Crystal & Symmetry & Functional & Result & experiment \\
\hline
RbGaMo2O8 & P-3m1 & HSE06 hybrid DFT & theoretical least direct gap 5.59 eV; theoretical band gap with spin-orbit coupling 5.54 eV & - \\
Ca₂CuNSe & P4/mmm & HSE06 hybrid DFT & theoretical least direct gap 2.30 eV; theoretical band gap with spin-orbit coupling 1.43 eV & - \\
Ag2Mo2O7 & P-1 & HSE06 hybrid DFT & theoretical least direct gap 3.07 eV & smallest direct gap = 2.71 eV (diffuse reflectance) \\
sodium copper thorium sulfide Na₂Cu₂ThS₄ & C2/m & r2SCAN meta-GGA & theoretical least direct gap 1.23 eV; theoretical band gap with spin-orbit coupling 1.22 eV & - \\
NaCuZrTeSe₂ & Cmcm & HSE06 hybrid DFT & theoretical least direct gap 0.33 eV; theoretical band gap with spin-orbit coupling 0.26 eV; theoretical least direct gap with spin-orbit coupling 0.26 eV & - \\
silver magnesium bromide Ag₂MgBr₄ & I4̄2m & r2SCAN+rVV10 & theoretical least direct gap 2.59 eV & - \\
lanthanum zirconium sulfide La₂ZrS₅ & Pnma & HSE06+D3 & theoretical least direct gap 1.83 eV & - \\
Tl₂MnSiSe₄ & I4̄2m & HSE06 hybrid DFT & theoretical least direct gap 1.09 eV; theoretical band gap with spin-orbit coupling 0.85 eV & - \\
lithium aluminum titanium oxide LiAlTiO₄ & Imma & HSE06 hybrid DFT & theoretical least direct gap 4.34 eV & - \\
calcium ruthenium nitride Ca₆RuN₅ & Cmcm & r2SCAN meta-GGA & theoretical least direct gap 0.68 eV & - \\
CaMnO(BO₃) & Pnma & HSE06 hybrid DFT & theoretical least direct gap 3.55 eV & - \\
Zn₂SnSiN₄ & Pc & r2SCAN+rVV10 & theoretical least direct gap 2.04 eV & - \\